cadmium dibromide, two-dimensional crystal, two layers, parallel, Br over Br; HSE06; theoretical lowest direct bandgap: 4.327 eV
Fe$_2$OF$_4$ (C2/m); r2SCAN+U; theoretical bandgap: 3.12 eV
YGaN$_2$ (I$\bar{4}$2d); PBEsol (remark: without LO-TO splitting); highest optical phonon frequency at Γ: 633 cm⁻¹
hexagonal zinc telluride (P6$_3$mc), -3.6% biaxial strain in the (0001) plane; WC; theoretical bandgap: 1.17 eV [experiment: ZnTe (P63mc): band gap = 2.3 eV (nanostructure, micro-photoluminescence of single nanowires at room temperature)]
SrMgCu (Pnma); r²SCAN; average volume per atom: 25.6 Å³/atom
Lu$_2$AuO$_2$I$_3$ (P$\bar{1}$); r²SCAN; formation enthalpy: -2.17 eV/atom
LiCdSb (F$\bar{4}$3m); r2SCAN+rVV10; average volume per atom: 24.5 Å³/atom
zinc-blende ZnSe (F-43m), +1% uniaxial strain along [111]; Stillinger-Weber (force field); strain-induced change in total energy: 0.562 meV atom⁻¹; uniaxial tensile stress (negative in compression): 0.802 GPa
ordered Ta$_{0.5}$Nb$_{0.5}$Ir (P4/mmm), -1.6% biaxial strain in the (001) plane; PBEsol; wavenumber of the lowest-lying optical phonon at the Brillouin zone centre (negative if imaginary): 94.26 cm⁻¹
BaGe(AsO$_4$)$_2$ (C2/m); r2SCAN with independent particles and HSE06's gap; ε$_∞$ (IPA): 3.05; constringence: 52.7; polarization anisotropy of the absorption onset: 1.00 eV; absorption coefficient at 589 nm: 0.00 per μm
MgLi$_2$ (Fd$\bar{3}$m); MACE-MPA-0 (machine-learned potential); formation enthalpy: -0.01 eV/atom
YP$_{12}$I$_3$ (P$\bar{1}$); HSE06; theoretical bandgap: 0.86 eV
TaPO$_2$N$_2$ (Cc); r2SCAN+rVV10; magnetization M: 0.00 μB per atom
beta-plumbous fluoride; r2SCAN+rVV10; average volume per atom: 17.1 Å³/atom [experiment: volume = 17.38 Å³/atom (diffraction)]
rhombohedral potassium metaniobate (R3m); PBEsol; wavenumber of the lowest-lying optical phonon at the Brillouin zone centre (negative if imaginary): 179.3 cm⁻¹; Tr(κ$_L$)/3 at 300 K: 8.078 W m-1 K-1; lattice thermal conductivity perpendicular to the c axis at 300 K: 8.072 W m-1 K-1; average κ$_L$ at 300 K (isotopically pure): 8.125 W m-1 K-1 [experiment: KNbO3 (orthorhombic, Amm2): thermal conductivity = 4 W/(m K)]
aluminum homoepitaxy on the (100) surface at a growth temperature of 235 K and a growth rate of 0.1 ML/s; PBE barriers and bonds in kinetic Monte Carlo; decimal logarithm of the island density per square centimetre: 12.92; fraction of the seed layer still exposed at 1 ML: 3.03 %
CuS, sheet; HSE06; theoretical bandgap: 0.00 eV
pyrochlore Y$_2$Mn$_2$O$_7$, spins ferromagnetic; PBEsol; largest single-site spin moment (m$_{max}$): 2.482 μ_B
wurtzite boron monophosphide, -2.4% biaxial strain in the (11-20) plane; PBEsol; bulk modulus: 199 GPa [experiment: unstrained BP (F-43m): bulk modulus = 173 GPa]
AlB$_4$O$_6$N (F$\bar{4}$3m); HSE06; theoretical minimum direct band gap: 8.90 eV
hexagonal trisodium antimonide; PBEsol; effective mass of electrons: 0.06 mₑ
barium aluminum borate difluoride (P$\bar{6}$2c); r²SCAN; static k value: 8.9
CuAu-I Ga$_{0.5}$Al$_{0.5}$As; SCAN; theoretical lowest direct bandgap: 1.372 eV
Cs$_3$Pb$_2$F$_7$ (Pnma); HSE06; theoretical bandgap: 5.04 eV